| Formula | Space group | System | Method | Remark | Result | measured |
|---|---|---|---|---|---|---|
| Ba₃Si₂P₄ | C2/c | at T = 300 K | r2SCAN+rVV10 | - | lattice thermal conductivity along the a axis within a single 100 nm grain 1.0 W m⁻¹ K⁻¹; b-axis lattice thermal conductivity of a single 100 nm grain 0.80 W m⁻¹ K⁻¹; lattice thermal conductivity κL of an individual 100 nm crystallite along the c axis 0.86 W m⁻¹ K⁻¹ | - |
| ThH2Po | Pmmn | - | r2SCAN shifted to the HSE06 gap | - | index of refraction along a at a wavelength of 589 nm 4.31; index of refraction along b at a wavelength of 589 nm 4.53; refractive index along the c axis at 589 nm 5.65 | - |
| Hf2Si | I4/mcm | dilute B solute on Si's site | r²SCAN | - | enthalpy of solution at saturation 0.81 eV; misfit volume ΔV -7.5 Å³ per solute atom | - |
| MgAl₂O₄(110) (Fd3̄m) deposited on CsF(110) (Fm3̄m), coincidence cell 2 | - | - | r2SCAN+rVV10 | - | ideal work of separation 0.982 J/m^2; shortest interfacial contact distance 1.77 Å; interface dipole barrier 2.90 eV | - |
| KMgAs | P4/nmm | - | r2SCAN+rVV10 | - | distance to the convex hull 0.0 meV per atom; energy of cohesion 2.79 eV/atom; density 2.91 g cm⁻³ | - |
| Rh2FeSn | I4/mmm | - | GGA-PBEsol | - | total magnetic moment per atom 0.95 μB/atom | saturation moment per atom 0.925 μB |
| Nb₃Mo₃PbGe | R3 | - | GGA-PBEsol | - | B0 210 GPa | - |
| amorphous iron-gallium-boron (56 at.% Fe, 9 at.% Ga and 35 at.% B) | - | - | r²SCAN | a learned potential made the glass | density 7.03 g cm⁻³ | - |
| Sr2InTaO6 | C2/m | electrons | r2SCAN with spin–orbit coupling | - | (S²σ/τ)_max at T = 300 K 5.7 ×10¹⁰ W/(m K² s); (S²σ/τ)_max at T = 600 K 11 ×10¹⁰ W/(m K² s); (S²σ/τ)_max at T = 900 K 16 ×10¹⁰ W/(m K² s) | - |
| Y₂OsPt₃Si₄ | P4̄m2 | -2.4% biaxial strain parallel to (001) | r²SCAN | - | density of states within about 0.2 eV of the Fermi energy 0.316 states/eV per atom; total energy per atom referenced to zero strain 16.74 meV per atom; average in-plane normal stress (+ tensile, − compressive) -6.593 GPa | - |
| CaMoO₄(001) (I4₁/a) deposited on CuBS₂(101) (I4̄2d) | - | - | r2SCAN+rVV10 with HSE06 band edges | - | valence band offset (film relative to the substrate) -3.24 eV; conduction band offset (film relative to the substrate) -1.15 eV | - |
| LaYZn₂As₂O₂ | P4mm | selenium substituting for arsenic, crystallographic site 1a located at 0, 0, 0.46 | HSE | - | (0/+) donor level above the valence band 1.57 eV; (0/+) donor level below the conduction band 0.00 eV | - |
| Lu2WRu6Sn3 | Immm | (011) surface | r²SCAN | - | WF 3.58 eV | - |
| ScNbS4 | C2/m | - | r2SCAN with spin–orbit coupling | The undoped crystal's own electrons and holes change the coefficient by 10 μV/K or more up to 10²⁰ per cm³ at 300 K, up to 10²⁰ at 600 K and up to 10²⁰ at 900 K, and the second set's often at heavier doping and lower temperature too. Those values, of which some even have their sign reversed, hang on the gap, and on giving electrons and holes the same relaxation time. r2SCAN usually makes a gap too narrow. HSE06 gives these bands a gap of 0.32 eV | intrinsic S at 300 K -24 uV/K; intrinsic S at 600 K -23 uV/K; intrinsic S at 900 K -13 uV/K | - |
| diamond-cubic Ge | Fd-3m | - | r²SCAN | - | temperature coefficient of the band gap at 300 K -0.36 meV/K; band gap ZPR -64 meV; band-gap renormalisation ΔEg at T = 300 K -132 meV; ΔEg (0 K → 300 K) -68 meV; average phonon energy 24 meV | - |
| CaSi₂Se₂ | P3̄m1 | - | HSE | - | calculated energy gap 1.13 eV | - |
| CuFe₃(PO₄)₄ | Pm | - | r2SCAN+U | - | effective mass of electrons along the crystallographic b axis 1.5 mₑ; me* along a 10 mₑ | - |
| β-Y₂Si₂O₇ | - | oxygen vacancy, 2c site (0, 0, 0.5), most favorable growth conditions for this defect | r2SCAN with HSE06 band edges | further charges may be stable | formation energy for EF in the middle of the band gap -0.22 eV | - |
| RhAsSe | P2₁3 | - | HSE | - | ΔEf -0.81 eV/atom | - |
| Cu6GaGe | P-6m2 | - | r²SCAN | metallic, and in good metals electrons carry most of the heat | electronic thermal conductivity from the Wiedemann–Franz law at 300 K 110 W m⁻¹ K⁻¹; K/μ 2.79; longitudinal speed of sound 4.93 km s⁻¹; shear sound velocity 2.43 km s⁻¹; mean sound speed 2.73 km s⁻¹; characteristic Debye temperature Θ 352 K; glass limit of κ_lat 1.0 W m⁻¹ K⁻¹ | - |
| YCuTeS | P2₁/c | sulfur vacancy, under the most favorable growth conditions for the defect | r2SCAN with HSE06 band edges | further charges may be stable | formation energy for EF in the middle of the band gap 2.35 eV | - |
| Nb5Si3 | I4/mcm | - | r²SCAN | - | ε2^inter(3 eV) 16; ε2^inter(5 eV) 11 | - |
| Ag₄F₃ | Amm2 | - | r²SCAN | - | 4d-projected electron count per Ag site in the occupied bands 9.8; occupied Ag 4d band centre relative to EF -3.09 eV; 2p-projected electron count per F site in the occupied bands 5.7; occupied F 2p band centre relative to EF -4.24 eV | - |
| BaSrMnZn₂As₂O₂ | I4mm | -0.5% biaxial strain parallel to (001) | BEEF-vdW | doubtful: the average over energy may be far from the value at the Fermi level itself, and can even change the other way | density of states within about 0.2 eV of the Fermi energy 0.258 states/eV per atom; near-EF spin polarization -66.77 % | - |